DFT results

C₂₀H₁₈N₂O₆ (space group P1̄)
functional: r2SCAN+rVV10
m_h* (11° from a*): 0.97 m_0
hole mass m_h at 13 degrees from [011̄]: 2.3 m_0
hole mass m_h at 15 degrees from [011]: 7.7 m_0

post-aragonite calcium carbonate (space group Pmmn)
functional: HSE
calculated band gap: 6.28 eV

BO₃Rh (space group R3̄c)
functional: HSE
calculated band gap: 3.21 eV

ReMoSe4 (space group Cmmm)
functional: r²SCAN
formation energy: -0.13 eV atom⁻¹

4H-SiC (space group P63mc), O on C's site next to S on C's site
functional: r²SCAN
remark: O_C–S_C(+4) may not be converged
ε(4+/2+) − E_v: 0.40 eV

FeIr₄Rh₁₅ (space group P4/mmm)
functional: r²SCAN
average Bader volume per Fe atom: 10.1 Å3
average Bader volume per Rh atom: 13.6 Å3
average Bader volume per Ir atom: 15.3 Å3

AgPd₂Y₆ (space group Immm)
functional: r²SCAN
absorptive part of the interband relative permittivity at 3 eV: 7.1
absorptive part of the interband relative permittivity at 5 eV: 5.7

InSiO3 (space group P-31m), -3% uniaxial strain along [1-100]
functional: DFT-LDA
electron band mass: 0.32 m_0

CeSe₆Tl₃U₂ (space group C2/m)
functional: r2SCAN+rVV10
m*_DOS (electrons): 11 m_0
N_c at 300 K: 9.1e+20 cm⁻³
energy offset of the next same-spin conduction band: 0.00 eV
hole effective mass m_h*: 3.1 m_0
m_h* (DOS): 5.1 m_0
valence-band effective DOS at 300 K: 2.9e+20 cm⁻³

Co₂Pd₂Zr₇ (space group Imm2)
functional: r²SCAN
calculated band gap: 0.00 eV

NiPt₂Y₃Zn₃ (space group P6̄2m)
functional: r²SCAN
compression modulus: 105 GPa

Br₄I₃Nb₃Se (space group P3m1), at a temperature of 600 K
functional: r2SCAN+rVV10
phonon frequency at 50% of cumulative κ_lat (grain size 100 nm): 36 cm^-1
phonon frequency at 90% of cumulative κ_lat (grain size 100 nm): 76 cm^-1

P-3m1 SrZn2As2(10-11) on Fm-3m CaSe(100)
functional: r2SCAN+rVV10
interface separation energy: 0.81 J/m^2
closest atomic contact across the interface: 2.63 angstrom
interfacial dipole: 0.41 eV

Ca6Se3Te2S (space group C2/m)
functional: r²SCAN
theoretical density: 3.819 g/cm³
average nearest-neighbour interatomic distance: 2.967 angstrom
lattice constant a: 7.423 angstrom
unit-cell parameter b: 12.85 angstrom
unit-cell parameter c: 7.399 angstrom
interaxial angle β in the conventional cell: 109.5 °

Pm-3m LuPd(110) on Pmmn Cu3Al(100)
functional: r2SCAN+rVV10
interface separation energy: 2.75 J/m^2
closest atomic contact across the interface: 2.53 angstrom
work function difference (LuPd minus Cu₃Al): -1.38 eV

Y3PtIn3Sn2 (space group P-62m)
functional: r²SCAN
average Bader volume per Y atom: 17.5 Å3
average Bader volume per Pt atom: 26.9 Å3
average Bader volume per In atom: 23.7 Å3
average Bader volume per Sn atom: 34.4 Å3

CdTe (cadmium telluride) (space group P6₄22)
functional: r2SCAN+rVV10
average volume per atom: 30.8 Å3/atom
measured: CdTe (F-43m): volume 34.01 Å³/atom (diffraction)

BaHgRbSb (space group F4̄3m)
functional: r²SCAN
formation energy: -0.78 eV atom⁻¹

CoO₈V₃ (space group P1)
functional: HSE
calculated band gap: 2.20 eV

Ti6GeSi2 (space group P31m), neutral Ge vacancy, 54-atom cell, from the pure elements
functional: GGA-PBEsol
defect formation enthalpy ΔH_f: 2.69 eV

ordered SrPtGa₀.₅Al₀.₅ (space group Ibam)
functional: r²SCAN
aluminum 3p occupation number per atom: 2.2
Al 3p-band center vs. E_F (occupied states): -3.52 eV

Na2Gd2MgSi4O12F2 (space group P21/c)
functional: r²SCAN
calculated band gap: 5.18 eV

Cr2MnGeN (space group I4/mcm)
functional: r2SCAN + spin-orbit coupling
magnetic anisotropy constant K: -0.65 MJ/m³
MAE: -0.080 meV per magnetic atom
net spin magnetization: 0.18 T

AsOSe₂Y (space group P4/nmm)
functional: r2SCAN+rVV10
formation energy relative to the convex hull: 40 meV/atom
atomization energy per atom: 4.89 eV atom⁻¹
theoretical density: 5.51 g/cm³